Computed values

| crystal | space group | system | theory | remark | result | observed |
|---|---|---|---|---|---|---|
| cubic ordered Ga₀.₈₇₅Al₀.₁₂₅P | F4̄3m, cubic | P-site C (C_P), site multiplicity 16, Wyckoff letter e, coordinates 0.38 0.38 0.38 | r2SCAN with HSE06 band edges | - | (0/−) charge transition level above the VBM 0.07 eV; (0/−) charge transition level below the CBM 2.20 eV | - |
| Zr5Co5Bi3 | R3m | - | r2SCAN | - | mass density 9.28 g/cm3; energy above the convex hull of competing phases 218 meV per atom; atomisation energy per atom 4.70 eV atom⁻¹; total DOS at the Fermi energy 0.11 per eV per atom | - |
| tetragonal Ga₂TeS₂ | I4₁md, tetragonal | S vacancy defect (Vac_S) | r2SCAN+rVV10 with HSE06 band edges | - | number of unpaired electrons (q = +2) 0.00; number of unpaired electrons (q = 0) 0.00; number of unpaired electrons (q = -1) 1; number of unpaired electrons (q = -2) 0.00 | - |
| tetragonal Li₅TlO₄ | P4₂/nmc, tetragonal | - | r2SCAN | - | calculated smallest same-k valence-to-conduction gap with SOC 2.24 eV | - |
| Ba2Ag2ThSe5 | C2/m | - | r2SCAN+rVV10 | - | magnetic moment per atom 0.00 μ_B/atom | - |
| triclinic InV₃O₈ | P1, triclinic | - | r2SCAN+U and HSE06 | - | ion-clamped dielectric constant 4.96; ionic dielectric constant 10.3; refractive index n 2.23; Δn 0.186; normal-incidence reflectance below the band gap 0.145; electronic polarizability αe 20.2 Å³ per formula unit | - |
| monoclinic RuInO₄ | P2₁/c, monoclinic | - | r2SCAN | - | magnetic moment per atom 0.48 μ_B/atom | - |
| L12 VPd₃ | - | (001)-plane biaxial strain: +1% | r2SCAN | - | magnetic moment per atom 0.35 μ_B/atom | - |
| Pmn21 Ag3AsS4(110) on P42/nmc HfO2(101) | - | - | r2SCAN+rVV10 with HSE06 band edges | - | VBO (Ag₃AsS₄ − HfO₂) 2.07 eV; CBO (Ag₃AsS₄ − HfO₂) -2.65 eV | - |
| Y6Ge2AsSe3 | C2/m | - | r2SCAN+rVV10 | - | mean Bader effective charge QB of Y 1.77 e; mean Bader effective charge QB of Ge -2.10 e; mean Bader effective charge QB of As -1.91 e; mean Bader effective charge QB of Se -1.50 e | - |
| hexagonal Cs₃Ag | P6̄m2, hexagonal | - | r2SCAN | - | mass density 2.28 g/cm3; energy above the convex hull of competing phases 23 meV per atom; atomisation energy per atom 1.21 eV atom⁻¹; total DOS at the Fermi energy 0.87 per eV per atom | - |
| AlN | P63mc | K migration by the interstitial mechanism, wurtzite, charge +1 | HSE06 | r2SCAN's barrier changed by +0.34 eV from the smaller supercell to the larger, so it may not be converged in the cell's size | (0 0 1) in-plane migration barrier 0.94 eV | - |
| orthorhombic CaB₁₂C₂ | Imma, orthorhombic | - | r2SCAN | - | V/N 7.5 Å3/atom | - |
| trigonal Gd₆MgSi₂S₁₄ | P3, trigonal | - | r2SCAN shifted to the HSE06 gap | - | n∞ 2.52; ion-clamped dielectric constant 6.33; n(589 nm) 2.66; static electronic birefringence 0.004; birefringence at a wavelength of 589 nm 0.008; Abbe number 14 | - |
| tetragonal BaPt₂Cd₄ | P4₂/mnm, tetragonal | - | r2SCAN | - | shear modulus G 25.9 GPa; Young modulus 69.8 GPa; Poisson ratio (ν) 0.35; mass density 10.2 g/cm3; K 76.9 GPa; universal elastic anisotropy (AU) 0.11 | - |
| hexagonal CoRu₃ | P6̄m2, hexagonal | 300 K | r2SCAN | metallic, and in good metals electrons carry most of the heat; the lattice part leaves out scattering by electrons, so may be too high | electronic thermal conductivity at 300 K from the Wiedemann–Franz law (PBEsol) 75 W m-1 K-1; lattice thermal conductivity 16 W m-1 K-1; isotope-pure lattice thermal conductivity (LTC) 20 W m-1 K-1; lattice thermal conductivity at a grain size of 100 nm 13 W m-1 K-1; lattice thermal diffusivity (D_lat) 5.5 mm²/s; volumetric heat capacity at constant volume 2.97 MJ/(m³ K); anharmonic phonon linewidth as a percentage of phonon frequency (weighted by heat capacity) 0.47 | - |
| monoclinic La₆NbNi | P2₁/m, monoclinic | - | r2SCAN | the magnetic order is undecided | magnetic moment per atom 0.07 μ_B/atom | - |
| CsCl-type TiBe | - | - | r2SCAN | - | shear modulus G 83 GPa; Young modulus 205 GPa | - |
| HgCo(CO3)2 | R-3 | - | r2SCAN+U | - | electric field gradient Vzz at Co 10.2 ×10²¹ V/m²; cobalt electric field gradient (EFG) asymmetry parameter 0.01; size of the Co NMR quadrupolar coupling CQ 104 MHz; highest Co NQR frequency 22.2 MHz; carbon electric field gradient (EFG) asymmetry parameter 0.00 | - |
| cubic Cr | Fm3̄m, cubic | - | LDA | - | V/N 11.2 Å3/atom | volume = 12.46 Å³/atom (diffraction) |
| tetragonal Ni₂PdPt₃ | P4/mmm, tetragonal | - | HSE06 | - | calculated VBM–CBM gap 0.00 eV | - |
| cubic TiPt₇ | Fm3̄m, cubic | - | r2SCAN-L | - | electronic DOS in a window of about ±0.2 eV centered on the Fermi energy 1.075 states/eV per atom | - |
| triclinic Zn₄SeS₃F₄ | P1, triclinic | - | r2SCAN+D3(BJ) | - | static k value 5.7 | - |
| Ba3Rh | P-31m | - | r2SCAN+rVV10 | - | V/N 48.1 Å3/atom | - |